* B2 YCu: DFT (PBEsol) volume per atom 20.1 Å3/atom
* Fe5Li2S8 (C2): r2SCAN meta-GGA ρ 3.00 g/cm³, energy relative to competing phases 20 meV atom⁻¹, energy of cohesion 4.07 eV per atom
* HfPdSi (Pnma): r2SCAN meta-GGA volume per atom 16.0 Å3/atom [experiment: volume 16.05 Å³/atom (diffraction)]
* V2CoRu (Fm-3m): DFT-LDA ρ 8.99 g/cm³, electronic density of states at the Fermi level N(EF) 1.28 per eV per atom